DFT results

Sc6P3TeS2 (C2/m) was studied in r2SCAN, where its elastic constant C11 equals 198 GPa, its elastic constant C12 equals 35.3 GPa, its elastic constant C13 equals 41.2 GPa, its elastic constant C22 equals 178 GPa, its elastic constant C23 equals 68.9 GPa and its elastic constant C33 equals 172 GPa. La6AsP4 (Cmcm) was studied in r2SCAN+rVV10, where its elastic constant C44 equals 25.6 GPa, its elastic constant C55 equals 30.3 GPa and its elastic constant C66 equals 52.5 GPa. Sr2In3Ge2 (C2/m) was studied in r2SCAN (remark: metallic, and in good metals electrons carry most of the heat), where its ratio of bulk to shear moduli (K/G) equals 2.09, its P-wave velocity V_P equals 3.41 km/s, its sound velocity v_T (shear mode) equals 1.84 km/s, its average sound velocity equals 2.06 km/s, its Debye temperature θ_D equals 204 K and its minimum lattice thermal conductivity equals 0.44 W/mK. Er3O4I (P4/mmm) was studied in r2SCAN (remark: 4f moments left out), where its magnetic moment per atom equals 0.00 μB per atom. PaO2I (Cmcm) was studied in r2SCAN+rVV10 shifted to the HSE06 gap, where its lowest photon energy with direct absorption coefficient α_dir ≥ 1 μm⁻¹ equals 2.83 eV, its calculated excess of the optical onset over the energy gap equals 0.11 eV, its lowest photon energy with direct absorption coefficient α_dir ≥ 10 μm⁻¹ equals 3.16 eV, its coefficient of direct absorption for 589 nm light equals 0.00 per μm and its maximum theoretical PV efficiency for a 0.5-micrometer-thick absorber (direct absorption only) equals 5.9 %. NbCuNi6 (Cmmm) (-3% biaxial strain in the (001) plane, other dimensions held) was studied in PET-OMAD-S (machine-learned potential), where its wavenumber of the lowest-lying optical phonon at the Brillouin zone centre (negative if imaginary) equals 127.3 cm⁻¹. Within r2SCAN+rVV10, Y3ScTe4 (Cmmm) is found to have an electronic density of states N(E_F) with SO coupling of 0.66 per eV per atom. Within r2SCAN with HSE06 band edges, vanadium at the tungsten position in NaW2O5(AsO4) (P212121) (4a site (0.11, 0.11, 0.65), most favorable growth conditions for the defect) is found to have a defect formation energy of the +2 charge state for E_F at the valence band edge of -1.06 eV and a defect formation energy of the -1 charge state for E_F at the valence band edge of 2.71 eV. C9H4FeN2O4 (001) (P21/c) (outermost layer H (out of CH2), subsurface N (out of CN), C (out of CH), H (out of CH), C (out of CN), N, CH (out of CH2) and C, from the bulk band edges) was studied in HSE06, where its surface ionization potential equals 6.40 eV. I41/amd WB(001) on R-3m Sb2Te3(0001) was studied in r2SCAN+rVV10 (remark: this method failed a lab check: work of separation), where its interface separation energy equals 0.90 J m-2. Pb3O(OH)2I2 (001) (C2/m) (outermost layer I, subsurface Pb) was studied in r2SCAN, where its isotropic part of the surface stress tensor (positive for tension) equals 0.3 N/m. LiPu3Br8 (R-3m) was studied in r2SCAN+rVV10, where its magnetic moment per atom equals 1.42 μB per atom. Within r2SCAN, HgSc2S4 (Fd-3m) is found to have a K_0 of 76 GPa. Within r2SCAN+rVV10 with HSE06 band edges, GdInO3 (10-10) covered by WSi2 (001) (remark: this method failed a lab check: a barrier's change between two metals on one substrate; 4f levels left out) is found to have an n-type Schottky barrier height of 0.395 eV and a p-type Schottky barrier height of 3.15 eV. Aluminum at the zinc position (Al_Zn) in Bi2ZnZrO6 (R3) was studied in r2SCAN with HSE06 band edges, where its transition level ε(+/0) measured from the VBM equals 3.32 eV, its transition level ε(+/0) measured down from the CBM equals 0.94 eV, its transition level ε(0/-) measured from the VBM equals 3.40 eV and its transition level ε(0/-) measured down from the CBM equals 0.86 eV. Within PBEsol, barium titanate (BaTiO3) (R-3) is found to have a mean atomic volume of 14.0 Å3/atom. Experimentally, BaTiO3 (R3m) has a volume of 12.83 Å³/atom (diffraction). Rb3CeSc2Se6 (C2/m) was studied in r2SCAN+rVV10 shifted to the HSE06 gap, where its refractive index in the long-wavelength limit equals 2.13, its optical permittivity ε_opt equals 4.53, its index of refraction n for 589 nm light equals 2.20, its Δn (long-wavelength limit) equals 0.103, its birefringence value (Δn) at λ = 589 nm equals 0.124 and its lowest photon energy with direct absorption coefficient α_dir ≥ 1 μm⁻¹ equals 3.07 eV. zinc orthovanadate (Zn3V2O8) (C2/c) was studied in r2SCAN, where its shortest V–O bond length equals 1.66 angstrom and its shortest Zn–O bond length equals 1.93 angstrom. the Er2Pt–β-Ga2O3 (100) interface was studied in r2SCAN with HSE06 band edges (remark: this method failed its lab check; 4f levels left out), where its n-type Schottky barrier height equals 0.07 eV and its p-type Schottky barrier height equals 4.12 eV. ordered Cs0.5Rb0.5AlS2 (C2) ([010] axis strained uniaxially by -2%) was studied in PBEsol, where its calculated E_g (direct) equals 3.365 eV. the interface between Ti (0001) and matlockite-structured LaOCl (001) was studied in r2SCAN+rVV10 (remark: this method failed a lab check: a work of adhesion's change between two substrates), where its work of interfacial separation per unit area equals 1.03 J m-2, its work of adhesion (lesser of the work of separation and twice the metal surface energy) equals 1.03 J m-2 and its θ_c equals 125 deg. Within r2SCAN+rVV10, Ba2Cu2ThSe5 (C2/m) is found to have a ratio of bulk to shear moduli (K/G) of 1.80, a P-wave velocity V_P of 3.65 km/s, a sound velocity v_T (shear mode) of 2.06 km/s, an average sound velocity of 2.29 km/s, a Debye temperature θ_D of 229 K and a minimum lattice thermal conductivity of 0.49 W/mK. PbSb2O6 (10-11) on InGaN2 (110) [wurtzite (10-10)] was studied in r2SCAN+rVV10, where its interface separation energy equals 1.25 J m-2, its shortest distance across the interface equals 1.94 angstrom and its interfacial dipole equals 0.49 eV. Within r2SCAN shifted to the HSE06 gap, Tl2OsF6 (P-3m1) is found to have a refractive index perpendicular to the c axis at 589 nm of 1.85 and a refractive index at 589 nm for light polarized along c of 1.81.